First-principles data

ZrSn2O6 (space group P-31m); DFT (r2SCAN); lowest optical-branch frequency at the BZ center (negative for an imaginary mode): 110.7 cm-1; orientation-averaged linear thermal expansion coefficient αL(300 K): 4.167 ppm/°C; Grüneisen constant γ at 300 K: 0.968; CP(T = 300 K): 170.01 J/(mol K); entropy S at T = 298.15 K: 157.05 J/(mol K)
D022 titanium trialuminide (TiAl3); DFT (r2SCAN); lowest optical-branch frequency at the BZ center (negative for an imaginary mode): 205.5 cm-1; orientation-averaged linear thermal expansion coefficient αL(300 K): 9.930 ppm/°C; α⊥c(300 K): 9.894 ppm/°C; linear thermal expansivity along c at 300 K: 10.00 ppm/°C; Grüneisen constant γ at 300 K: 1.475; CP(T = 300 K): 89.12 J/(mol K) [measured: linear thermal expansion coefficient = 13.5 10⁻⁶/K, linear thermal expansion coefficient = 14 10⁻⁶/K, heat capacity = 90.48 J/(mol K) (powder, 298.15 K, adiabatic calorimetry)]
Sc3GaN4 (space group Cmmm); PET-OMAD-S (machine-learned potential); lowest optical-branch frequency at the BZ center (negative for an imaginary mode): 103.4 cm-1; orientation-averaged linear thermal expansion coefficient αL(300 K): 11.33 ppm/°C; Grüneisen constant γ at 300 K: 2.297; CP(T = 300 K): 156.88 J/(mol K); entropy S at T = 298.15 K: 138.40 J/(mol K)
InAl2Sb3 (space group I-4m2); DFT (PBEsol); lowest optical-branch frequency at the BZ center (negative for an imaginary mode): 44.52 cm-1; orientation-averaged linear thermal expansion coefficient αL(300 K): 4.315 ppm/°C; Grüneisen constant γ at 300 K: 0.518; CP(T = 300 K): 140.04 J/(mol K); entropy S at T = 298.15 K: 222.00 J/(mol K)
cubic MgY3C (space group Pm-3m, No. 221); DFT (r2SCAN); lowest optical-branch frequency at the BZ center (negative for an imaginary mode): 109.0 cm-1; orientation-averaged linear thermal expansion coefficient αL(300 K): 8.033 ppm/°C; Grüneisen constant γ at 300 K: 1.040; CP(T = 300 K): 119.55 J/(mol K); entropy S at T = 298.15 K: 165.20 J/(mol K)
cubic LaZr3N4 (space group Pm-3m, No. 221); DFT (r2SCAN); lowest optical-branch frequency at the BZ center (negative for an imaginary mode): 92.25 cm-1; orientation-averaged linear thermal expansion coefficient αL(300 K): 10.54 ppm/°C; Grüneisen constant γ at 300 K: 2.591; CP(T = 300 K): 177.44 J/(mol K); entropy S at T = 298.15 K: 199.68 J/(mol K)
tetragonal HfNbC2 (space group P4/mmm, No. 123); DFT (PBEsol); lowest optical-branch frequency at the BZ center (negative for an imaginary mode): 192.6 cm-1; orientation-averaged linear thermal expansion coefficient αL(300 K): 5.599 ppm/°C; α⊥c(300 K): 5.715 ppm/°C; linear thermal expansivity along c at 300 K: 5.367 ppm/°C; Grüneisen constant γ at 300 K: 1.802; CP(T = 300 K): 75.44 J/(mol K)
orthorhombic PtPd3 (space group Cmmm, No. 65); DFT (r2SCAN); lowest optical-branch frequency at the BZ center (negative for an imaginary mode): 101.6 cm-1; orientation-averaged linear thermal expansion coefficient αL(300 K): 10.82 ppm/°C; Grüneisen constant γ at 300 K: 2.439; CP(T = 300 K): 103.00 J/(mol K); entropy S at T = 298.15 K: 152.48 J/(mol K)
orthorhombic HfGeO4 (hafnium germanate) (space group Cmmm, No. 65); DFT (r2SCAN); lowest optical-branch frequency at the BZ center (negative for an imaginary mode): 140.7 cm-1; orientation-averaged linear thermal expansion coefficient αL(300 K): 3.557 ppm/°C; Grüneisen constant γ at 300 K: 0.915; CP(T = 300 K): 110.58 J/(mol K); entropy S at T = 298.15 K: 104.28 J/(mol K)
SrPt2 (space group Fd-3m); DFT (PBEsol); lowest optical-branch frequency at the BZ center (negative for an imaginary mode): 84.42 cm-1; orientation-averaged linear thermal expansion coefficient αL(300 K): 9.895 ppm/°C; Grüneisen constant γ at 300 K: 1.927; CP(T = 300 K): 75.30 J/(mol K); entropy S at T = 298.15 K: 124.74 J/(mol K)
HfAuIn (space group F-43m); DFT (r2SCAN); lowest optical-branch frequency at the BZ center (negative for an imaginary mode): 137.7 cm-1; orientation-averaged linear thermal expansion coefficient αL(300 K): 8.117 ppm/°C; Grüneisen constant γ at 300 K: 1.690; CP(T = 300 K): 73.35 J/(mol K); entropy S at T = 298.15 K: 118.83 J/(mol K)
cristobalite-like boron phosphate (BPO4); DFT (PBEsol); lowest optical-branch frequency at the BZ center (negative for an imaginary mode): 223.0 cm-1; orientation-averaged linear thermal expansion coefficient αL(300 K): 7.245 ppm/°C; α⊥c(300 K): 12.19 ppm/°C; Grüneisen constant γ at 300 K: 0.551; CP(T = 300 K): 79.74 J/(mol K); entropy S at T = 298.15 K: 64.62 J/(mol K) [measured: linear thermal expansion coefficient = 9.4 10⁻⁶/K (powder, 298 to 1173 K, high-temperature X-ray diffraction), linear thermal expansion coefficient = 12.9 10⁻⁶/K (powder, in the basal plane, 298 to 1173 K, high-temperature X-ray diffraction)]
tetragonal In2SnSe (space group I-42d, No. 122); DFT (r2SCAN); lowest optical-branch frequency at the BZ center (negative for an imaginary mode): 39.87 cm-1; orientation-averaged linear thermal expansion coefficient αL(300 K): 7.304 ppm/°C; Grüneisen constant γ at 300 K: 0.731; CP(T = 300 K): 97.20 J/(mol K); entropy S at T = 298.15 K: 178.36 J/(mol K)
Ta2WRu (space group F-43m); DFT (PBEsol); lowest optical-branch frequency at the BZ center (negative for an imaginary mode): 153.8 cm-1; orientation-averaged linear thermal expansion coefficient αL(300 K): 5.905 ppm/°C; Grüneisen constant γ at 300 K: 1.884; CP(T = 300 K): 97.92 J/(mol K); entropy S at T = 298.15 K: 138.36 J/(mol K)
orthorhombic MgSO4 (magnesium sulfate) (space group Pmn21, No. 31); DFT (PBEsol); lowest optical-branch frequency at the BZ center (negative for an imaginary mode): 160.8 cm-1; orientation-averaged linear thermal expansion coefficient αL(300 K): 11.44 ppm/°C; Grüneisen constant γ at 300 K: 1.075; CP(T = 300 K): 97.98 J/(mol K); entropy S at T = 298.15 K: 91.26 J/(mol K) [measured: MgSO4 (Cmcm): linear thermal expansion coefficient = 12.5 10⁻⁶/K (300 K, neutron powder diffraction); MgSO4 (orthorhombic): standard entropy = 91.6 J/(mol K) (298 K); MgSO4 (phase not stated): heat capacity = 23.06 cal/(mol K) (298 K)]
cubic MgPd2Al (space group Fm-3m, No. 225); PET-OMAD-S (machine-learned potential); lowest optical-branch frequency at the BZ center (negative for an imaginary mode): 122.4 cm-1; orientation-averaged linear thermal expansion coefficient αL(300 K): 14.72 ppm/°C; Grüneisen constant γ at 300 K: 2.147; CP(T = 300 K): 94.88 J/(mol K); entropy S at T = 298.15 K: 128.20 J/(mol K)